crystal & space group & system & experiment & method & remark & result \\
\hline
K$_{2}$LiAlSb$_{2}$ (potassium lithium aluminum antimonide) & P$\bar{4}$m2 & - & - & DFT-PBE & - & ρ$_{calc}$ 3.30 g/cc; formation energy ΔE$_{cp}$ relative to the most competing phases -37 meV/atom; cohesive energy (E$_{coh}$) 2.53 eV per atom \\
wurtzite ZnS & P63mc & +1.5% biaxial strain in the (0001) plane & - & PET-OMat-S (machine-learned potential) & - & lowest zone-centre optic mode frequency (negative when imaginary) 75.53 cm-1 \\
Sn2P2S6 & Cmc21 & - & - & r²SCAN+rVV10 & - & calculated lowest direct bandgap 2.61 eV \\
GaBC & P$\bar{6}$m2 & at the lattice parameters of AlBC & - & MS2 & - & N(E) within ~0.2 eV of E$_{F}$ 0.180 states/eV per atom; Fermi-surface average of v$_{F}$ 11.19 10⁵ m/s \\
Li3Cu3V2Se8 & R3m & - & - & r²SCAN, averaged at 300 K & - & mean hole effective mass m$_{h}$* 1.455 mₑ \\
KLiS (potassium lithium sulfide) & P4/nmm & - & - & DFT-r2SCAN & - & ρ$_{calc}$ 2.01 g/cc; formation energy ΔE$_{cp}$ relative to the most competing phases -41 meV/atom; cohesive energy (E$_{coh}$) 3.22 eV per atom \\
Lu$_{4}$O$_{5}$I$_{2}$ & P$\bar{4}$m2 & - & - & DFT-r2SCAN & - & magnetization M 0.00 μ_B/atom \\
TmAgSn$_{2}$Te$_{4}$ (thulium silver tin telluride) & Cmmm & - & - & HSEsol & 4f levels left out & calculated VBM–CBM gap 0.36 eV \\
Mg$_{2}$PI & R$\bar{3}$m & - & - & DFT-PBEsol & - & harmonic average of the effective mass of holes over crystal directions 0.364 mₑ; G$_{H}$ 26.59 GPa; Young's modulus E in the Hill approximation 67.34 GPa; second-order elastic constant C$_{11}$ 108.6 GPa; second-order elastic constant C$_{12}$ 28.54 GPa \\
Ir$_{2}$Si (iridium silicide) & Pnma & (1 1 1) face & - & DFT-r2SCAN & - & surface energy γ 2.39 J/m2 \\
KMgBe$_{3}$F$_{9}$ (potassium magnesium beryllium fluoride) & P$\bar{6}$c2 & - & - & r²SCAN0 & - & calculated lowest direct bandgap 11.09 eV; ρ$_{calc}$ 2.49 g/cc; formation energy ΔE$_{cp}$ relative to the most competing phases -14 meV/atom \\
Ba4Cu2Fe2O9 & C2 & - & - & DFT-r2SCAN & - & ρ$_{calc}$ 5.61 g/cc; cohesive energy (E$_{coh}$) 5.04 eV per atom \\
cubic columbium carbide & - & - & - & DFT-r2SCAN & - & ω$_{log}$ (r2SCAN) 24.8 meV; clean-limit London penetration depth (r2SCAN) 36 nm; ξ$_{0}$ (clean limit, r2SCAN) 33 nm; relative spread of the superconducting gap Δ$_{k}$ across the Fermi surface in r2SCAN 28 %; r2SCAN-calculated λ × mean-squared phonon energy 1353 meV² \\
Sr$_{2}$Ac$_{6}$O$_{11}$ (strontium actinium oxide) & R$\bar{3}$m & compare: mixture & - & RPBE & - & GGA-RPBE atomic volume 19.19 Å^3/atom; formation energy computed using the RPBE functional -2.982 eV per atom \\
Pd-Sn compound PdSn$_{4}$ & Ccce & compare: mixture & volume 23.55 Å³/atom (diffraction), formation enthalpy -135 kJ/mol & DFT (LDA) & - & V$_{0}$ (LDA) 22.92 Å^3/atom; LDA formation energy -0.275 eV per atom \\
γ′-V2O5 & Pnma & - & V2O5 (Pmmn): optical gap 2.31 eV (powder, diffuse reflectance) & DFT-HSE06 & - & calculated VBM–CBM gap 2.55 eV \\